Calculated properties

Within DFT (PBEsol), tetragonal ZnRh2NiC (P4/mmm, No. 123) is found to have an elastic modulus C33 of 394.1 GPa, an elastic modulus C44 of 71.08 GPa, a polycrystalline Poisson's ratio ν (Hill average) of 0.317, a polycrystalline longitudinal sound velocity of 6.230 km/s, a transverse wave speed cT in a polycrystalline solid of 3.226 km/s and a θD from elastic constants of 472.1 K.
tetragonal TiCoPtGa (I-4m2, No. 119) was studied in hybrid DFT (HSE06), where its elastic modulus C33 equals 350.6 GPa, its elastic modulus C44 equals 100.5 GPa and its polycrystalline Poisson's ratio ν (Hill average) equals 0.297.
hexagonal CsLiS (P-6m2, No. 187) was studied in DFT (PBEsol), where its elastic modulus C33 equals 52.87 GPa, its elastic modulus C44 equals 13.54 GPa, its polycrystalline Poisson's ratio ν (Hill average) equals 0.246, its polycrystalline longitudinal sound velocity equals 3.635 km/s, its transverse wave speed cT in a polycrystalline solid equals 2.110 km/s and its θD from elastic constants equals 234.1 K.
Al4InP4Sb (I-4) was studied in DFT (PBEsol), where its elastic modulus C33 equals 110.4 GPa, its elastic modulus C44 equals 50.98 GPa, its largest normal-mode wavenumber at the simulation cell's Brillouin-zone center equals 426.4 cm^-1, its energy relative to the composition-weighted average of In5P4Sb and Al5P4Sb in their I-4 forms equals 3.959 meV atom⁻¹, its polycrystalline Poisson's ratio ν (Hill average) equals 0.278 and its empirically estimated Vickers hardness equals 5.883 GPa.
post-perovskite CaPtO3 was studied in B3LYP, where its elastic modulus C33 equals 325 GPa, its elastic modulus C44 equals 64.7 GPa and its elastic modulus C66 equals 73.8 GPa.
GePb10C (P3m1) was studied in DFT (PBEsol), where its elastic modulus C33 equals 58.38 GPa, its elastic modulus C44 equals 8.64 GPa, its polycrystalline Poisson's ratio ν (Hill average) equals 0.403, its polycrystalline longitudinal sound velocity equals 2.261 km/s, its transverse wave speed cT in a polycrystalline solid equals 0.910 km/s and its θD from elastic constants equals 93.37 K.
Within optB88-vdW, sillenite Bi12TiO20 is found to have an elastic modulus C33 of 122 GPa, an elastic modulus C44 of 24.7 GPa and an elastic modulus C66 of 24.7 GPa. In the lab, Bi12TiO20 (I23) shows a C44 of 24 GPa (295 K).
Within rev-vdW-DF2, InGeBiS (P3m1) is found to have an elastic modulus C33 of 31.35 GPa, an elastic modulus C44 of 15.35 GPa and a polycrystalline Poisson's ratio ν (Hill average) of 0.272.
Within DFT (PBEsol), tetragonal MoCr4 (I4/m, No. 87) is found to have an elastic modulus C33 of 499.7 GPa, an elastic modulus C44 of 97.73 GPa, a polycrystalline Poisson's ratio ν (Hill average) of 0.309, a polycrystalline longitudinal sound velocity of 7.225 km/s, a transverse wave speed cT in a polycrystalline solid of 3.795 km/s and a θD from elastic constants of 551.0 K.
filled skutterudite CeFe4P12 (Im-3, No. 204) was studied in optB88-vdW, where its elastic modulus C33 equals 339 GPa, its elastic modulus C44 equals 124 GPa and its elastic modulus C66 equals 124 GPa.
Within DFT (PBE), goslarite (ZnSO4·7H2O) is found to have an elastic modulus C33 of 32.8 GPa, an elastic modulus C44 of 11.1 GPa and an elastic modulus C66 of 17.3 GPa.
hexagonal ZrTiSi (P-62m, No. 189) was studied in hybrid DFT (HSE06), where its elastic modulus C33 equals 202.3 GPa, its elastic modulus C44 equals 120.7 GPa, its polycrystalline Poisson's ratio ν (Hill average) equals 0.233, its polycrystalline longitudinal sound velocity equals 7.250 km/s, its transverse wave speed cT in a polycrystalline solid equals 4.279 km/s and its θD from elastic constants equals 544.6 K.
RbAlSbH (R3m) was studied in DFT (PBEsol), where its elastic modulus C33 equals 42.22 GPa, its elastic modulus C44 equals 13.69 GPa, its polycrystalline Poisson's ratio ν (Hill average) equals 0.243, its polycrystalline longitudinal sound velocity equals 3.719 km/s, its transverse wave speed cT in a polycrystalline solid equals 2.166 km/s and its θD from elastic constants equals 239.0 K.
Within PBE+D3, chalcopyrite copper indium diselenide (I-42d, No. 122) is found to have an elastic modulus C33 of 77.3 GPa, an elastic modulus C44 of 30.7 GPa and an elastic modulus C66 of 30.4 GPa.
argutite (germania) was studied in r2SCAN+D3, where its elastic modulus C33 equals 593 GPa, its elastic modulus C44 equals 161 GPa and its elastic modulus C66 equals 268 GPa. In experiments on it, the C33 is 599.4 GPa (rutile structure, 298 K), the C44 is 161.5 GPa (single crystal, ultrasonics) and the C66 is 258.4 GPa (single crystal, ultrasonics).
cubic Laves phase yttrium dialuminide was studied in vdW-DF3-opt2, where its elastic modulus C33 equals 178 GPa, its elastic modulus C44 equals 57.9 GPa and its elastic modulus C66 equals 57.9 GPa.
Within DFT (PBEsol), cubic BN (boron nitride) (F-43m, No. 216) is found to have an elastic modulus C33 of 793 GPa, an elastic modulus C44 of 456 GPa and an elastic modulus C66 of 456 GPa. Experiment gives BN (F-43m) a C44 of 480 GPa (cubic).
Within DFT (PBEsol), trigonal BaZn2MgSi2O8 (P-3, No. 147) is found to have an elastic modulus C33 of 178.4 GPa, an elastic modulus C44 of 59.42 GPa, a polycrystalline Poisson's ratio ν (Hill average) of 0.276, a polycrystalline longitudinal sound velocity of 6.526 km/s, a transverse wave speed cT in a polycrystalline solid of 3.630 km/s and a θD from elastic constants of 531.9 K.
Within HSEsol, cubic Tb3Fe5O12 (terbium iron garnet) (Ia-3d, No. 230) is found to have an elastic modulus C33 of 292 GPa, an elastic modulus C44 of 80.4 GPa and an elastic modulus C66 of 80.4 GPa.
rhombohedral As4Te3 (R-3m, No. 166) was studied in DFT (PBEsol), where its elastic modulus C33 equals 69.34 GPa, its elastic modulus C44 equals 54.84 GPa, its polycrystalline Poisson's ratio ν (Hill average) equals 0.235, its polycrystalline longitudinal sound velocity equals 3.991 km/s, its transverse wave speed cT in a polycrystalline solid equals 2.349 km/s and its θD from elastic constants equals 265.4 K.